r2SCAN run on Nb4Ta2C3As3 (#15) finished: mean atoms-in-molecules (AIM) charge on Ta = 1.66 e, mean atoms-in-molecules (AIM) charge on Nb = 1.47 e, mean atoms-in-molecules (AIM) charge on C = -1.91 e, mean atoms-in-molecules (AIM) charge on As = -1.15 e
r2SCAN shifted to the HSE06 gap with spin–orbit coupling run on Ca5PbBr12 (C2/m) finished: refractive index n (λ → ∞) = 1.86, high-frequency dielectric constant = 3.47, index of refraction at 589 nm = 1.92, birefringence Δn at long wavelengths = 0.050, double refraction for 589 nm light = 0.056, Abbe number = 23
optPBE-vdW run on paramontroseite vanadium(IV) oxide, substitutional Hf impurity at the vanadium site, site fraction 1/8 finished: spin polarization ratio near the Fermi energy = 91.34 %, total spin magnetic moment of the cell = 7 Bohr magnetons
r2SCAN run on Tl2Mg5Ba (#71), partner: sapphire(0001) finished: work of adhesion on sapphire(0001) (r2SCAN) = 1.56 J m⁻², W_adh/(2γ_film) on a sapphire(0001) substrate calculated with r²SCAN = 1.07
r2SCAN+U run on cobalt ultraphosphate (CoP4O11) (#14) finished: volume per atom = 13.1 A^3/atom; vs measured: volume 12.88 Å³/atom (diffraction)
PBEsol run on SrGa2O4 (P21) finished: lowest optical-branch frequency at the BZ center (negative for an imaginary mode) = 64.48 cm-1, mean clamped-ion dielectric constant = 3.451, static refractive index n(0) averaged over directions = 1.858
r2SCAN run on USc2Tl3S6 (#12) finished: net magnetic moment μ = 0.00 μB/atom
r2SCAN run on CoRu3Nb2 (#166) finished: heat of formation = -0.05 eV atom⁻¹
r2SCAN run on RhCoLa3 (#11) finished: resistivity × MFP, worst axis = 33.6 ×10⁻¹⁶ Ω m², spin polarization of the current = 16 %
r2SCAN+rVV10 run on Rh2AgF12 (#2) finished: net magnetic moment μ = 0.33 μB/atom
r2SCAN run on Zn3AuSc4 (#123) finished: modulus of rigidity = 48.5 GPa, E-modulus = 123 GPa, Poisson ratio = 0.27, theoretical density = 6.37 g cm⁻³, bulk modulus under hydrostatic loading = 89.1 GPa, universal anisotropy index A^U = 1.2
r2SCAN run on half-Heusler NiTbSb finished: highest linear electro-optical (Pockels) coefficient = 2.49 pm/V, largest EO figure of merit n³r = 173 pm/V, max. EO figure of merit n³r/εr (εr parallel to the field) = 8.71 pm/V, refractive index (RI) = 4.116
r2SCAN with HSE06 band edges run on half-Heusler ZrNiSn (F-43m), Sn vacancy (remark: further charges may be stable) finished: double donor level (2+/+) above Ev = 0.16 eV, double donor level (2+/+) below Ec = 0.42 eV, donor level (+/0) above Ev = 0.28 eV, donor ionization energy (+/0) = 0.30 eV
r2SCAN+rVV10 run on CsSb2S4 (#2) finished: conduction-band effective mass = 0.58 mₑ
r2SCAN+rVV10 run on Sc2Rh5P2 (P4/mmm) finished: modulus of rigidity = 95 GPa, E-modulus = 245 GPa
r2SCAN run on Y2CTe (R3m) finished: imaginary part of the interband dielectric function at 0.5 eV = 0.23, imaginary part of the interband dielectric function at 0.75 eV = 5.3, imaginary part of the interband dielectric function at 1 eV = 5.8, imaginary part of the interband dielectric function at 1.25 eV = 6.7, imaginary part of the interband dielectric function at 1.5 eV = 7.8, imaginary part of the interband dielectric function at 2 eV = 10